First-principles data

Formula  Symmetry  System  experiment  Theory  Result
NaTlS<sub>2</sub>  R-3m, no. 166  -  -  r²SCAN  theoretical density 5.44 g/cm³; formation energy ΔE<sub>cp</sub> relative to the most competing phases 6 meV per atom; cohesive energy 2.95 eV per atom
AgCuHgI<sub>2</sub>Br<sub>2</sub>  C2, no. 5  -  -  HSE  calculated E<sub>g</sub>^dir 1.74 eV
galena (PbS)  Fm-3m  -  thermal conductivity = 2.5 W/(m K) (300 K, experimental lattice conductivity quoted from El-Sharkawy 1983)  GGA-PBEsol  direction-averaged lattice contribution to the thermal conductivity at 300 K 2.056 W/mK; lattice thermal conductivity (κ<sub>xx</sub> + κ<sub>yy</sub> + κ<sub>zz</sub>)/3 at 300 K with one isotope per element 2.059 W/mK
TlSbTe2  R-3m  -  -  HSE06 with spin-orbit coupling  calculated band gap 0.00 eV
Rb<sub>2</sub>Li<sub>3</sub>InS<sub>4</sub>  P4<sub>2</sub>/nnm, no. 134  -  -  r²SCAN  calculated band gap 3.04 eV
Rb<sub>2</sub>FeF<sub>6</sub>  I4/mmm, no. 139  -  -  HSE  net magnetization 0.00 Bohr magnetons per atom
Cu2O  Pn-3m  (111) surface, 9.8 Å film  surface ionisation energy = 5.54 eV (cuprite, simple cubic, (111) face, 300 K, photoemission with 6 eV laser light)  PBE+D3  surface ionisation energy 4.81 eV
α-GeTe  R3m  -  formation enthalpy = -49.5 kJ/mol (powder, 298 K)  optB88-vdW  formation energy from the elements -0.11 eV per atom